Simulation summary

When intermetallic NiSn2 (#164) is calculated with PBE (remark: without LO-TO splitting), the highest zone-center phonon frequency is 180 cm⁻¹.

When sodium palladium chloride (Na2PdCl4) (#83) is calculated with r2SCAN (remark: without LO-TO splitting), the highest zone-center phonon frequency is 333 cm⁻¹.

When hafnium zirconium nitride (Hf3ZrN4) (#123) is calculated with PBEsol (remark: without LO-TO splitting), the highest zone-center phonon frequency is 547 cm⁻¹.

We ran PET-OMat-S (machine-learned potential) on In4Al2P3As3 (Pmm2) (remark: without LO-TO splitting) and found that its highest zone-center phonon frequency is 386 cm⁻¹.

When In (Cmce) is calculated with r2SCAN (remark: without LO-TO splitting), the highest zone-center phonon frequency is 158 cm⁻¹.

When V7Fe6 (R-3m) is calculated with PET-OMat-S (machine-learned potential) (remark: without LO-TO splitting), the highest zone-center phonon frequency is 381 cm⁻¹.

We ran MACE-MPA-0 (machine-learned potential) on VNbCN (#25) (remark: without LO-TO splitting) and found that its highest zone-center phonon frequency is 530 cm⁻¹.

When CrB-type NbB (#63) ([010] axis strained uniaxially by -1%) is calculated with PBEsol (remark: without LO-TO splitting), the highest zone-center phonon frequency is 614 cm⁻¹.

We ran r2SCAN on NiSbAs (Cc) (remark: without LO-TO splitting) and found that its highest zone-center phonon frequency is 293 cm⁻¹.

When intermetallic LiIrIn2 (#225) is calculated with PBEsol (remark: without LO-TO splitting), the highest zone-center phonon frequency is 330 cm⁻¹.

When TaRuRhAl (P4mm) is calculated with PBEsol (remark: without LO-TO splitting), the highest zone-center phonon frequency is 340 cm⁻¹.

We ran AM05 on Li2CGe (#194) (remark: without LO-TO splitting) and found that its highest zone-center phonon frequency is 601 cm⁻¹.

When cadmoselite (CdSe) (1 GPa) is calculated with PBEsol (remark: without LO-TO splitting), the highest zone-center phonon frequency is 191 cm⁻¹.

We ran MACE-MPA-0 (machine-learned potential) on YScN2 (P4/mmm) (+5.4% shear strain between [001] and [110]) (remark: without LO-TO splitting) and found that its highest zone-center phonon frequency is 516 cm⁻¹.

We ran PET-OMat-S+D3(BJ) (machine-learned potential) on Ga2AlP2Sb (Cm) (remark: without LO-TO splitting) and found that its highest zone-center phonon frequency is 433 cm⁻¹.

We ran PBEsol on CsCl-type ZrRu (remark: without LO-TO splitting) and found that its highest zone-center phonon frequency is 190 cm⁻¹.

We ran r2SCAN on RbBiB2O6 (#40) (remark: without LO-TO splitting) and found that its highest zone-center phonon frequency is 1375 cm⁻¹.

We ran r²SCAN+D4 on Hf2GeN2I4 (#6) (remark: without LO-TO splitting) and found that its highest zone-center phonon frequency is 654 cm⁻¹.

We ran r²SCAN+rVV10 on RbSbSe2 (#15) (remark: without LO-TO splitting) and found that its highest zone-center phonon frequency is 223 cm⁻¹.

In experiments on unstrained BAs (zinc blende, F-43m), the highest zone-centre phonon is 697.7 cm⁻¹ (single crystal, Raman spectroscopy). When cubic BAs ([111] axis strained by +3.6%, remaining dimensions unchanged) is calculated with PET-MAD-S 1.6 (machine-learned potential) (remark: without LO-TO splitting), the highest zone-center phonon frequency is 664 cm⁻¹.

We ran r²SCAN+rVV10 on BaGeP2S6 (P21) (remark: without LO-TO splitting) and found that its highest zone-center phonon frequency is 614 cm⁻¹.

We ran r2SCAN on AlB2-type MgB2 (remark: without LO-TO splitting) and found that its highest zone-center phonon frequency is 708 cm⁻¹.

When titanium molybdenum nitride (TiMoN) (#119) is calculated with PET-OMAD-S (machine-learned potential) (remark: without LO-TO splitting), the highest zone-center phonon frequency is 660 cm⁻¹.

We ran r²SCAN+rVV10 on Li2SrNF (#63) (remark: without LO-TO splitting) and found that its highest zone-center phonon frequency is 607 cm⁻¹.

When scandium indium yttrium nitride (Sc2InYN4) (#166) is calculated with PET-OMAD-S (machine-learned potential) (remark: without LO-TO splitting), the highest zone-center phonon frequency is 627 cm⁻¹.

We ran PBEsol on cadmium zinc selenide (CdZnSe2) (#115) (remark: without LO-TO splitting) and found that its highest zone-center phonon frequency is 203 cm⁻¹.

We ran PBEsol on vanadium ruthenium silicide (VRuSi) (#216) (remark: without LO-TO splitting) and found that its highest zone-center phonon frequency is 292 cm⁻¹.

We ran r2SCAN on SrIF (#194) (remark: without LO-TO splitting) and found that its highest zone-center phonon frequency is 256 cm⁻¹.

When B2 BePd (Pm-3m) is calculated with LDA (remark: without LO-TO splitting), the highest zone-center phonon frequency is 387 cm⁻¹.

We ran PBEsol on cubic Ti3Sb (remark: without LO-TO splitting) and found that its highest zone-center phonon frequency is 305 cm⁻¹.

When Ga2AlP3 (I-4m2) is calculated with PBEsol (remark: without LO-TO splitting), the highest zone-center phonon frequency is 444 cm⁻¹.

When RbNaNb2O6 (R3) is calculated with r²SCAN+rVV10 (remark: without LO-TO splitting), the highest zone-center phonon frequency is 916 cm⁻¹.